Simulation summary

La6Ge2C (space group P2_1/c)
functional: r2SCAN
volume per atom: 31 Å³/atom

Hf2VIrO8 (space group Cmm2)
functional: PET-MAD-S 1.6 (machine-learned potential)
volume per atom: 11 Å³/atom

Ca3Cd2As4 (space group C2/m)
functional: HISS
volume per atom: 24 Å³/atom

silver aluminium selenide (space group R-3m)
functional: PBEsol
volume per atom: 19 Å³/atom
experimental value: AgAlSe2 (I-42d): volume = 23.83 Å³/atom (diffraction)

Sn5STe4 (space group Imm2), at 4 GPa
functional: PBEsol
volume per atom: 28 Å³/atom

CrGeO3 (space group Pmma), antiferromagnetic order between adjacent (100) planes
functional: r²SCAN+rVV10
volume per atom: 12 Å³/atom

CaCu2GeTe4 (space group I-42m)
functional: HSE06
volume per atom: 31 Å³/atom

KLiY2Te4 (space group Cmcm)
functional: r²SCAN+rVV10
volume per atom: 32 Å³/atom

Co2RuAl2 (space group C2/m)
functional: SevenNet-0 (machine-learned potential)
volume per atom: 13 Å³/atom

LaRu2Zn3 (space group P6/mmm)
functional: r²SCAN+SOC
volume per atom: 17 Å³/atom

Ba4PdTaO8 (space group Cmmm)
functional: r2SCAN
volume per atom: 16 Å³/atom

wurtzite beryllium telluride
functional: LDA
volume per atom: 21 Å³/atom

SrCa2Rh3O8 (space group R3m)
functional: r2SCAN
volume per atom: 13 Å³/atom

AgAu12In6 (space group P-1)
functional: r2SCAN
volume per atom: 20 Å³/atom

AlAu (space group P-3m1), 2:2 superlattice
functional: r2SCAN
volume per atom: 17 Å³/atom

ZrCoRh2 (space group Cmcm)
functional: r2SCAN
volume per atom: 15 Å³/atom